DFT results

Within PBEsol, harmonic, RuRhSb2 (space group P2_1/c, monoclinic) (element: Sb) is found to have an upper bound over lower bound of the lowest phononic bandgap from DFT-PBEsol (taken as 1 without a gap) of 1, a zero-point vibrational energy calculated with PBEsol of 29.9 meV/atom, a PBEsol vibrational entropy S_vib at 298 K of 134.4 J/(mol K), a mean vibration frequency ⟨ω⟩ of antimony atoms with the PBEsol functional of 156 cm^-1, a Sb-sublattice mean force constant with the PBEsol functional of 195 N/m and a single-axis r.m.s. vibration amplitude of antimony at 0 K calculated with the PBEsol functional of 0.0321 angstrom. Within PET-OMAD-S (machine-learned potential), Ga3BP4 (space group P-43m, cubic) is found to have a directionally averaged linear coefficient of thermal expansion (CTE) at 300 K of 4.204 ppm/K, a Grüneisen parameter at 300 K of 0.619, a molar heat capacity at constant pressure and 300 K of 166.24 J/(mol K) and an entropy (298.15 K) of 186.32 J/(mol K). Within self-consistent phonons (a learned potential corrected by r2SCAN, on DFT's structure as the potential relaxed it when warm), CuScS2 (space group P3m1, trigonal) (temperature: 300) is found to have a F_vib(300 K, SCPH, r2SCAN-corrected MLIP) of -4.9 meV/atom, a SCPH vibrational entropy S_vib at 300 K (r2SCAN-corrected potential) of 115.6 J/(mol K), a minimum T with no imaginary phonon modes (SCPH + r²SCAN-corrected MLIP) of 0.0 K and an anharmonicity measure σ^A at 300 K without zero-point motion (SCPH, r2SCAN-corrected potential) of 0.30. ErAu4 (space group I4/m, tetragonal) was studied in PBEsol, harmonic, where its PBEsol vibrational entropy S_vib at 298 K equals 235.0 J/(mol K), its lowest phonon frequency at cell-doubling q-points (PBEsol, negative if imaginary) equals 41 cm^-1, its highest Γ-point phonon frequency without LO-TO splitting (PBEsol) equals 140 cm^-1, its average phonon frequency (PBEsol) equals 92 cm^-1, its zero-point vibrational energy calculated with PBEsol equals 17.1 meV/atom and its upper bound over lower bound of the lowest phononic bandgap from DFT-PBEsol (taken as 1 without a gap) equals 1. Within PET-MAD, harmonic (on a structure that the potential relaxed and DFT didn't), LiOH·H2O (space group Cm, monoclinic) is found to have an edge ratio ν_high/ν_low of the lowest-lying vibrational band gap predicted by an ML potential (1 for a gapless spectrum) of 1.05, a zero-point energy from a machine-learned potential of 188.3 meV/atom, a vibrational entropy at 298 K from a machine-learning potential of 82.8 J/(mol K) and a harmonic heat capacity at 298 K by a learned potential of 79.8 J/(mol K). When LiOH(H2O) (C2/m) is measured, the standard entropy is 74.06 J/(mol K) and the heat capacity is 79.5 J/(mol K) (298 K). Within PBEsol, harmonic, CaSmCuCoO6 (space group R3, rhombohedral) is found to have an upper bound over lower bound of the lowest phononic bandgap from DFT-PBEsol (taken as 1 without a gap) of 1, a zero-point vibrational energy calculated with PBEsol of 56.0 meV/atom and a PBEsol vibrational entropy S_vib at 298 K of 229 J/(mol K). Within a learned potential, harmonic, on a structure that the potential relaxed and DFT didn't, KNa5B6O12 (space group C2, monoclinic) (element: Na) is found to have an edge ratio ν_high/ν_low of the lowest-lying vibrational band gap predicted by an ML potential (1 for a gapless spectrum) of 1.23, a zero-point energy from a machine-learned potential of 98.1 meV/atom, a vibrational entropy at 298 K from a machine-learning potential of 451 J/(mol K) and a Na phonon band center (MLIP) of 165 cm^-1. ThP2 (space group P2_1/m, monoclinic) was studied in r2SCAN+rVV10, harmonic, at constant volume, where its constant-volume heat capacity at 298 K (r2SCAN, harmonic approximation) equals 69.0 J/(mol K). Within PBEsol, rock-salt SrTe (space group Fm-3m) is found to have a directionally averaged linear coefficient of thermal expansion (CTE) at 300 K of 15.20 ppm/K, a Grüneisen parameter at 300 K of 1.450, a molar heat capacity at constant pressure and 300 K of 49.90 J/(mol K) and an entropy (298.15 K) of 91.54 J/(mol K). Within PBEsol, harmonic, at constant volume, CsCl-type ScIr is found to have a PBEsol harmonic phonon heat capacity CV at 298 K of 46.4 J/(mol K). wurtzite aluminum nitride (AlN) was studied in PET-OMAD-S (machine-learned potential), where its entropy (298.15 K) equals 21.24 J/(mol K). In experiments on it, the standard entropy is 20.2 J/(mol K) (298.15 K, evaluated compilation). Within PET-OMAD-S (machine-learned potential), KLiTe (space group P4/nmm, tetragonal) is found to have an entropy (298.15 K) of 115.83 J/(mol K).